{"compound": "Mg₂Pd₅Ag₃Au₂", "space_group": "No. 8", "system": "P = 5 GPa", "method": "r2SCAN", "lattice parameter a [Å]": 11.87, "cell length b [Å]": 4.005, "c [Å]": 8.790, "D_calc [g/cm³]": 11.54, "average nearest-neighbor distance ⟨dNN⟩ [Å]": 2.756, "minimum first-shell coordination distance d_min of Au [Å]": 2.753}
{"compound": "In3AlAs3Sb", "space_group": "Pmm2", "system": "at 1.5 GPa", "method": "HSE06", "lattice parameter a [Å]": 4.280, "cell length b [Å]": 8.591, "c [Å]": 6.026, "D_calc [g/cm³]": 5.380, "average nearest-neighbor distance ⟨dNN⟩ [Å]": 2.567, "minimum first-shell coordination distance d_min of As [Å]": 2.465}
{"compound": "C28H18N2O2", "space_group": "P21/c", "system": "at 3 GPa", "method": "r2SCAN+D3(BJ)", "lattice parameter a [Å]": 20.85, "cell length b [Å]": 6.327, "c [Å]": 6.090, "D_calc [g/cm³]": 1.713, "average nearest-neighbor distance ⟨dNN⟩ [Å]": 1.146, "minimum first-shell coordination distance d_min of H [Å]": 1.013, "experiment": "C28H18N2O2 (P21/c): a = 21.28, b = 7.011, c = 6.54 Å (single crystal, 271 K, single-crystal X-ray diffraction, on the paper's own axes)"}
{"compound": "Ba2ScSnO6", "space_group": "Fm-3m", "method": "r2SCAN", "lattice parameter a [Å]": 8.317, "D_calc [g/cm³]": 6.170, "average nearest-neighbor distance ⟨dNN⟩ [Å]": 2.241}
{"compound": "Na₆AsPS₈", "space_group": "No. 6", "system": "uniaxially strained by -2% along [001]", "method": "r2SCAN", "lattice parameter a [Å]": 6.775, "cell length b [Å]": 8.599, "c [Å]": 7.176, "D_calc [g/cm³]": 1.987, "average nearest-neighbor distance ⟨dNN⟩ [Å]": 2.330, "minimum first-shell coordination distance d_min of P [Å]": 2.039}
{"compound": "ordered Zr₀.₅Ti₀.₅O₂", "space_group": "No. 109", "method": "HSE06", "lattice parameter a [Å]": 6.675, "c [Å]": 6.198, "D_calc [g/cm³]": 4.885, "average nearest-neighbor distance ⟨dNN⟩ [Å]": 1.960, "shortest nearest-neighbor distance [Å]": 1.922, "experiment": "Zr0.5Ti0.5O2 (orthorhombic, Pbcn): density 5.15 g/cm³ (theoretical density from unit cell)"}
{"compound": "IrCuAl₂", "space_group": "No. 67", "system": "uniaxially strained by -0.8% along [010]", "method": "r2SCAN", "lattice parameter a [Å]": 5.081, "cell length b [Å]": 7.991, "c [Å]": 5.214, "D_calc [g/cm³]": 9.717, "average nearest-neighbor distance ⟨dNN⟩ [Å]": 2.539, "minimum first-shell coordination distance d_min of Al [Å]": 2.533, "experiment": "IrCuAl2 (Cmme): a = 5.065 Å (X-ray powder diffraction, on the paper's own axes)"}
{"compound": "LiSeAsS", "space_group": "No. 8", "system": "+1% isotropic strain within the (100) plane", "method": "HSE06", "lattice parameter a [Å]": 5.407, "cell length b [Å]": 5.359, "c [Å]": 5.734, "D_calc [g/cm³]": 3.864, "average nearest-neighbor distance ⟨dNN⟩ [Å]": 2.362, "minimum first-shell coordination distance d_min of S [Å]": 2.176}